Simulation summary

r2SCAN predicts that barium tetraborate (BaB$_4$O$_7$) (space group C2) has a theoretical bandgap energy of 7.4 eV.
r2SCAN+rVV10 predicts that Ti2CO (space group R-3m) has a V/N of 10 Å3/atom.
LDA gives NiCuAl$_2$ (space group P4/mmm) a formation energy of -0.5 eV atom⁻¹.
HSE06 predicts that ordered Ga$_{0.5}$Al$_{0.5}$As (space group P3m1) (at 4 GPa) has a theoretical E$_g$^dir of 1.846 eV.
r2SCAN gives α-sodium aluminate (space group R$\bar{3}$m) an electronic part of the relative permittivity (ε$_{el}$) of 2.78, a frequency of the lowest Γ-point optical mode of 208 cm^-1 and a highest Γ-point phonon frequency including LO–TO splitting of 824 cm^-1.
r2SCAN, averaged at 300 K gives LaFeAsO (space group P4/nmm) an avg. m$_h$* of 0.81 mₑ.
linear response in PBEsol predicts that LiBa$_2$Cd (space group Fm$\bar{3}$m) has an electron-phonon coupling constant λ of 0.52.
HSE06 gives BaLaInTe$_3$ (space group Imm2) a magnetization M of 0.0 μ_B/atom.
r2SCAN gives KMoReO$_6$ (space group F$\bar{4}$3m) a ρ$_{calc}$ of 6.14 g/cc, a cohesive energy of the solid of 5.47 eV atom⁻¹ and a total DOS at the Fermi energy of 0.214 per eV per atom.
PBEsol gives α-quartz silica (+1.2% biaxial strain in the (0001) plane) an a-axis length of 5.018 Å, a c-axis lattice parameter of 5.445 Å, a ρ$_{calc}$ of 2.521 g/cc, an average nearest-neighbor distance ⟨d$_{NN}$⟩ of 1.621 Å, a minimum distance from Si to its nearest neighbors of 1.621 Å and a largest Si–ligand distance in the first coordination shell of 1.624 Å. As measured, unstrained SiO2 (low quartz (α-quartz), P3121) has a = 4.913 Å. As measured, unstrained SiO2 (α-quartz (low quartz), P3121) has a density of 2.65 g/cm³.
r2SCAN predicts that Fe$_4$IrPtSi$_2$ (space group P$\bar{4}$m2) has a maximum on-site magnetic moment of 3.06 Bohr magnetons, a net magnetization of 1.28 T, an abs((N_↑ − N_↓)/(N_↑ + N_↓)) at E$_F$ of 59 % and an energy of the lowest non-ferromagnetic order relative to the ferromagnetic state of 163 meV per magnetic atom.
PBE gives β-tin (space group I4$_1$/amd) (+3% biaxial strain in the (001) plane) a min. optical phonon freq. at Γ (imag. as negative) of 37.10 cm^-1.
PBE gives NbCrAs (space group Pnma) a V/N of 15 Å3/atom.
HSE06 predicts that Ca$_2$PbF$_6$ (space group Immm) has a theoretical minimum direct energy gap of 6.68 eV, a ρ$_{calc}$ of 4.96 g/cc and an E$_{hull}$ (compound itself excluded from the hull) of 19 meV/atom.
r2SCAN predicts that Sr4PtO6 (space group R-3c) has a ρ$_{calc}$ of 6.52 g/cc, an E$_{hull}$ (compound itself excluded from the hull) of -83 meV/atom and a cohesive energy of the solid of 5.21 eV atom⁻¹.
PBEsol+DMFT at 600 K with J = 0.35 eV gives chromium borate (CrBO$_3$) (space group R$\bar{3}$c) (j: 0.35, double counting: following, kelvin: 600) a relative DMFT spectral weight of the magnetic ions at the poorer gap edge (taken as 0 for no gap or a gap set by a wide band) of 88 %.
r2SCAN predicts that Cs$_2$LiVO$_4$ (space group Cmc2$_1$) (temperature: 300) has a LTC in the direction of easiest heat flow at room temperature from the phonon Boltzmann equation at the r2SCAN level of 1.35 W/mK, a directionally averaged lattice thermal conductivity κ$_l$ at room temperature for a monoisotopic composition (Peierls–Boltzmann equation, r2SCAN) of 0.99 W/mK, a relative weight of four-phonon processes in the scattering of heat-conducting phonons at room temperature (r2SCAN Boltzmann transport) of 21 % and a cutoff MFP giving half of the total lattice thermal conductivity at room temperature by the BTE with the r2SCAN meta-GGA of 10.2 nm.
PBEsol predicts that TiHfCN (space group P4/mmm) (remark: without LO-TO splitting) has a highest Γ-point phonon frequency of 649 cm^-1.
r2SCAN gives tin monosulfide (SnS) (space group P6$_3$/mmc) a V/N of 25 Å3/atom. In experiments on SnS (Pnma), the volume is 24.54 Å³/atom (diffraction).
PBE+U gives Ra$_2$FeTaO$_6$ (space group P4/mmm) a magnetization M of 0.0 μ_B/atom.
HSEsol gives LiCuO2 (space group C2/m) a V/N of 9 Å3/atom.
r2SCAN, of the electrons alone, at long wavelengths gives albite (NaAlSi$_3$O$_8$) a refractive index of 1.534 and an optical birefringence of 0.011. In the lab, it shows a refractive index of 1.53 (albite, at 589 nm, average index) and a size of the birefringence of 0.008 (albite, single crystal, at 589 nm, maximum birefringence).
r2SCAN predicts that ScGa$_2$AlN$_4$ (space group P$\bar{4}$m2) has a CBM effective mass of 0.31 mₑ.
r2SCAN gives GdGa$_3$ (space group Pm$\bar{3}$m) a formation energy of -0.5 eV atom⁻¹.